Calculated properties

r²SCAN+rVV10 run on In3AlSb4 (#121) finished: highest phonon frequency = 309 cm-1, highest longitudinal phonon frequency at gamma = 309 cm-1, mean phonon frequency = 138 cm-1, Debye temperature of the mean phonon frequency = 265 K, widest phonon gap = 107 cm-1, zero point energy = 25.7 meV/atom
r²SCAN+rVV10 run on AgBiSeS (P63mc) (remark: has imaginary modes) finished: highest phonon frequency = 301 cm-1
DFT (r2SCAN) run on ThTi2O6 (C2/m) finished: highest phonon frequency = 815 cm-1, highest longitudinal phonon frequency at gamma = 815 cm-1, mean phonon frequency = 360 cm-1, Debye temperature of the mean phonon frequency = 691 K, widest phonon gap = 0 cm-1, zero point energy = 67.0 meV/atom
DFT (r2SCAN) run on KNaV2O6 (#15) finished: highest phonon frequency = 1028 cm-1, highest longitudinal phonon frequency at gamma = 1017 cm-1, mean phonon frequency = 368 cm-1, Debye temperature of the mean phonon frequency = 706 K, widest phonon gap = 108 cm-1, zero point energy = 68.4 meV/atom
DFT (r2SCAN) run on Y3MnGaS7 (#173) finished: highest phonon frequency = 398 cm-1, highest longitudinal phonon frequency at gamma = 398 cm-1, mean phonon frequency = 202 cm-1, Debye temperature of the mean phonon frequency = 387 K, widest phonon gap = 42 cm-1, zero point energy = 37.5 meV/atom
r²SCAN+rVV10 run on ZrGeSe3S (Cmc21) finished: highest phonon frequency = 418 cm-1, highest longitudinal phonon frequency at gamma = 418 cm-1, mean phonon frequency = 177 cm-1, Debye temperature of the mean phonon frequency = 339 K, widest phonon gap = 117 cm-1, zero point energy = 32.9 meV/atom
r²SCAN+rVV10 run on Tl2CO3 (C2/m) finished: highest phonon frequency = 1457 cm-1, highest longitudinal phonon frequency at gamma = 1457 cm-1, mean phonon frequency = 403 cm-1, Debye temperature of the mean phonon frequency = 772 K, widest phonon gap = 440 cm-1, zero point energy = 74.9 meV/atom
DFT (r2SCAN) run on Ti5P3 (#193) finished: highest phonon frequency = 427 cm-1, mean phonon frequency = 261 cm-1, Debye temperature of the mean phonon frequency = 500 K, widest phonon gap = 0 cm-1, zero point energy = 48.5 meV/atom, isochoric specific heat at 298 K = 0.521 J/(g K)
DFT (r2SCAN) run on alpha-BeH2 (Ibam) finished: highest phonon frequency = 2085 cm-1, highest longitudinal phonon frequency at gamma = 2085 cm-1, mean phonon frequency = 991 cm-1, Debye temperature of the mean phonon frequency = 1902 K, widest phonon gap = 490 cm-1, zero point energy = 184.4 meV/atom
DFT (r2SCAN) run on Sr2CaPtO6 (P21/c) (remark: may be too low, without LO-TO splitting) finished: highest phonon frequency = 708 cm-1
DFT (r2SCAN) run on BaB6 (barium hexaboride) (#221) (remark: may be too low, without LO-TO splitting) finished: highest phonon frequency = 1118 cm-1
r²SCAN+rVV10 run on Ba3GaS4Br (#62) finished: highest phonon frequency = 408 cm-1, highest longitudinal phonon frequency at gamma = 408 cm-1, mean phonon frequency = 152 cm-1, Debye temperature of the mean phonon frequency = 292 K, widest phonon gap = 115 cm-1, zero point energy = 28.3 meV/atom
DFT (r2SCAN) run on Y3ZrO6 (#148) (remark: has imaginary modes; may be too low, without LO-TO splitting) finished: highest phonon frequency = 703 cm-1
DFT (r2SCAN) run on Ti3Ni4Bi4 (#121) finished: highest phonon frequency = 272 cm-1, highest longitudinal phonon frequency at gamma = 272 cm-1, mean phonon frequency = 170 cm-1, Debye temperature of the mean phonon frequency = 326 K, widest phonon gap = 38 cm-1, zero point energy = 31.6 meV/atom
r²SCAN+rVV10 run on BaSrAgSb (#216) finished: highest phonon frequency = 131 cm-1, highest longitudinal phonon frequency at gamma = 129 cm-1, mean phonon frequency = 77 cm-1, Debye temperature of the mean phonon frequency = 148 K, widest phonon gap = 0 cm-1, zero point energy = 14.3 meV/atom
r²SCAN+rVV10 run on NpBr3 (neptunium tribromide) (#176) finished: highest phonon frequency = 166 cm-1, mean phonon frequency = 106 cm-1, Debye temperature of the mean phonon frequency = 204 K, widest phonon gap = 0 cm-1, zero point energy = 19.8 meV/atom, isochoric specific heat at 298 K = 0.204 J/(g K)
DFT (r2SCAN) run on CuMn2GeS4 (I-42m) (remark: may be too low, without LO-TO splitting) finished: highest phonon frequency = 313 cm-1
DFT (r2SCAN) run on half-Heusler TiIrSb (F-43m) finished: highest phonon frequency = 288 cm-1, highest longitudinal phonon frequency at gamma = 264 cm-1, mean phonon frequency = 181 cm-1, Debye temperature of the mean phonon frequency = 348 K, widest phonon gap = 22 cm-1, zero point energy = 33.7 meV/atom
r²SCAN+rVV10 run on AgIn4AlTe8 (#111) finished: highest phonon frequency = 317 cm-1, highest longitudinal phonon frequency at gamma = 317 cm-1, mean phonon frequency = 116 cm-1, Debye temperature of the mean phonon frequency = 222 K, widest phonon gap = 63 cm-1, zero point energy = 21.5 meV/atom
DFT (r2SCAN) run on Cs3AlGe2O7 (#15) finished: highest phonon frequency = 911 cm-1, highest longitudinal phonon frequency at gamma = 911 cm-1, mean phonon frequency = 332 cm-1, Debye temperature of the mean phonon frequency = 637 K, widest phonon gap = 113 cm-1, zero point energy = 61.8 meV/atom
DFT (r2SCAN) run on Mg4AgZn (I422) finished: highest phonon frequency = 248 cm-1, mean phonon frequency = 162 cm-1, Debye temperature of the mean phonon frequency = 311 K, widest phonon gap = 0 cm-1, zero point energy = 30.2 meV/atom, isochoric specific heat at 298 K = 0.523 J/(g K)
r²SCAN+rVV10 run on K5CuPoO2 (P4/mmm) finished: highest phonon frequency = 681 cm-1, highest longitudinal phonon frequency at gamma = 676 cm-1, mean phonon frequency = 164 cm-1, Debye temperature of the mean phonon frequency = 315 K, widest phonon gap = 314 cm-1, zero point energy = 30.5 meV/atom
DFT (r2SCAN) run on Ba4Sn3O10 (#139) finished: highest phonon frequency = 742 cm-1, highest longitudinal phonon frequency at gamma = 699 cm-1, mean phonon frequency = 280 cm-1, Debye temperature of the mean phonon frequency = 538 K, widest phonon gap = 42 cm-1, zero point energy = 52.1 meV/atom
DFT (r2SCAN) run on Pd17Se15 (Pm-3m) finished: highest phonon frequency = 254 cm-1, mean phonon frequency = 148 cm-1, Debye temperature of the mean phonon frequency = 283 K, widest phonon gap = 0 cm-1, zero point energy = 27.4 meV/atom, isochoric specific heat at 298 K = 0.254 J/(g K); vs measured: Debye temperature 233 K (from the low-temperature heat capacity, on a polycrystal)
DFT (r2SCAN) run on Tm(SO4)(OH) (#14) finished: highest phonon frequency = 3754 cm-1, mean phonon frequency = 632 cm-1, Debye temperature of the mean phonon frequency = 1212 K, widest phonon gap = 2421 cm-1, zero point energy = 117.5 meV/atom, isochoric specific heat at 298 K = 0.438 J/(g K)
DFT (r2SCAN) run on MnInAlS4 (#82) finished: highest phonon frequency = 461 cm-1, highest longitudinal phonon frequency at gamma = 460 cm-1, mean phonon frequency = 230 cm-1, Debye temperature of the mean phonon frequency = 442 K, widest phonon gap = 58 cm-1, zero point energy = 42.8 meV/atom
DFT (r2SCAN) run on Ca2MgS3 (#164) finished: highest phonon frequency = 369 cm-1, highest longitudinal phonon frequency at gamma = 369 cm-1, mean phonon frequency = 208 cm-1, Debye temperature of the mean phonon frequency = 399 K, widest phonon gap = 0 cm-1, zero point energy = 38.7 meV/atom
DFT (r2SCAN) run on BaRh2P2 (I4/mmm) finished: highest phonon frequency = 376 cm-1, mean phonon frequency = 195 cm-1, Debye temperature of the mean phonon frequency = 374 K, widest phonon gap = 78 cm-1, zero point energy = 36.2 meV/atom, isochoric specific heat at 298 K = 0.282 J/(g K); vs measured: Debye temperature 268 K (polycrystal, calorimetric, T^3 term of the specific heat)
r²SCAN+U run on BaFeSn2F8 (P-1) finished: highest phonon frequency = 521 cm-1, highest longitudinal phonon frequency at gamma = 521 cm-1, mean phonon frequency = 200 cm-1, Debye temperature of the mean phonon frequency = 383 K, widest phonon gap = 0 cm-1, zero point energy = 37.2 meV/atom
r²SCAN+rVV10 run on Sr2AuSb (#225) finished: highest phonon frequency = 155 cm-1, highest longitudinal phonon frequency at gamma = 146 cm-1, mean phonon frequency = 83 cm-1, Debye temperature of the mean phonon frequency = 160 K, widest phonon gap = 8 cm-1, zero point energy = 15.5 meV/atom
DFT (r2SCAN) run on Cs3Al2F9 (#194) finished: highest phonon frequency = 720 cm-1, highest longitudinal phonon frequency at gamma = 720 cm-1, mean phonon frequency = 271 cm-1, Debye temperature of the mean phonon frequency = 520 K, widest phonon gap = 65 cm-1, zero point energy = 50.4 meV/atom
DFT (r2SCAN) run on Ba2WO5 (#62) finished: highest phonon frequency = 846 cm-1, highest longitudinal phonon frequency at gamma = 846 cm-1, mean phonon frequency = 301 cm-1, Debye temperature of the mean phonon frequency = 578 K, widest phonon gap = 57 cm-1, zero point energy = 56.1 meV/atom